First-principles data

1. ordered PbSe$_{0.5}$Te$_{0.5}$ [No. 141], neutral Pb monovacancy, supercell of 32 atoms: DFT (PBEsol) (remark: doubtful: the moment doesn't fit the electron count, so bands are partly filled on this k-mesh) theoretical widest DOS gap near the Fermi level E$_{F}$ 0.228 eV, theoretical E$_{LUMO}$ − E$_{HOMO}$ 0.000 eV; vs experiment: undoped PbSe0.5Te0.5 (alloy, Fm-3m): band gap 0.3 eV (300 K, optical gap)